Crystal, Space group, Case, Theory, Remark, Result, expt.
fluorite-type iron disilicide, -, "+1% biaxial strain in the (111) plane, other dimensions held", GGA-PBEsol, -, lowest optical phonon at the zone centre (negative if imaginary) 295.9 cm⁻¹, -
BaMgF4 (barium magnesium fluoride), #63, -, GGA-PBEsol, -, computed band gap 7.04 eV, BaMgF4 (Cmc21): optical gap 9.5 eV (absorption onset from transmission and excitation spectra)
monoclinic tungsten trioxide, #14, interstitial O (O_{i}), r2SCAN with HSE06 band edges, further charges may be stable, transition level above valence band (+2/0) 1.62 eV; transition level below conduction band (+2/0) 1.28 eV; transition level above valence band (0/-2) 2.58 eV; transition level below conduction band (0/-2) 0.32 eV, -
intermetallic Hf20RhAg3Sn12, #162, -, r²SCAN, -, net magnetic moment 0.00 μB/atom, -
SrLaGaO4, I4mm, -, r²SCAN, -, field gradient Vzz (Sr) -4.99 ×10²¹ V/m²; field gradient's asymmetry (Sr) 0.00; quadrupole coupling size (Sr) 36.8 MHz; highest NQR line (Sr) 6.14 MHz; field gradient Vzz (La) -12.0 ×10²¹ V/m²; field gradient's asymmetry (La) 0.00, -
ruthenium nickel silicide RuNiSi, -, "(001) film, about 10 Å thick (on the ordered crystal's own axes)", HISS, -, computed band gap 0.00 eV, -
Mg3PdGa2Al3, P-62m, "(10-10) surface, 17.8 Å film", rev-vdW-DF2, doubtful: it includes the strain energy of another functional's geometry, surface energy 1.09 J/m2, -
scandium zirconium nitride ScZr2N3, #164, -, vdW-DF-cx+U+SOC, -, computed band gap 0.00 eV, -
lanthanum scandium telluride LaScTe2, #160, -, r2SCAN+rVV10, -, field gradient Vzz (Sc) -0.98 ×10²¹ V/m²; field gradient's asymmetry (Sc) 0.00; quadrupole coupling size (Sc) 5.22 MHz; highest NQR line (Sc) 1.12 MHz, -
Sr2Ge (distrontium germanide), #225, -, r²SCAN, -, shear modulus 19.4 GPa; Young's modulus 47.9 GPa; Poisson ratio 0.23; density 3.68 g/cm³; hydrostatic bulk modulus 30.1 GPa; universal anisotropy index 0.60, -
Fe5Si3O12, #9, -, r2SCAN+U, -, mean electron effective mass 16.00 m_e, -
rubidium uranium rhenium oxide RbUReO6, #44, -, r2SCAN+U, -, formation energy -2.55 eV/atom, -
TaReC, P4/nmm, -, r²SCAN, -, net magnetic moment 0.00 μB/atom, -
Sc2Se3 (scandium(III) selenide), #166, -, r2SCAN+rVV10, -, electron density of states mass 2.0 m_e; effective density of conduction states at 300 K 7e+19 per cm³; distance to the next conduction band 0.79 eV; hole mass 0.61 m_e; hole density of states mass 2.4 m_e; effective density of valence states at 300 K 9.3e+19 per cm³, -
BeCN2, #119, +1% uniaxial strain along [001], r²SCAN, -, lowest optical phonon at the zone centre (negative if imaginary) 363.5 cm⁻¹; lattice thermal conductivity across the c axis at 300 K 68.37 W/(m K), -
intermetallic InAlBi2, #122, -, HSE06, -, computed band gap 0.00 eV, -
AgCuAl2Te4, I-4, -, HSE06, -, computed band gap 2.13 eV, -
strontium tin iridium oxide Sr2SnIrO6, #12, -, AM05, -, net magnetic moment 0.06 μB/atom, -
Zr4CO, #10, -, r²SCAN, -, permittivity at 633 nm (ε1) 2.6; permittivity at 633 nm (ε2) 17, -
gallium aluminum nitride GaAl3N4, #215, "Al vacancy (V_{Al}), in the growth that favours it most", r2SCAN with HSE06 band edges, -, formation energy with Fermi level at valence band top (charge +3) 4.59 eV; formation energy with Fermi level at valence band top (charge -2) 12.17 eV; formation energy with Fermi level at valence band top (charge -3) 15.69 eV, -
CBr2OS, #14, -, SevenNet-l3i5+D3(BJ) (machine-learned potential), doubtful: it relaxed to a cell whose proportions differ from the given one's by over 8%, lowest optical phonon at the zone centre (negative if imaginary) 16.72 cm⁻¹, -
(1 1 -1) K4B10O15(OH)4 surface, #15, "outermost layer K, subsurface half a plane of K2H2 and O, from the bulk band edges", HSE06, -, surface electron affinity -0.36 eV, -
Al2TiO5 (aluminum titanate), #9, -, HSE06, -, computed least direct gap 5.14 eV; density 4.06 g/cm³; energy above competing phases 28 meV/atom, Al2TiO5 (Cmcm): density 3.702 g/cm³
Rb4CmF10, #2, -, r²SCAN, -, volume 19.8 Å³/atom, -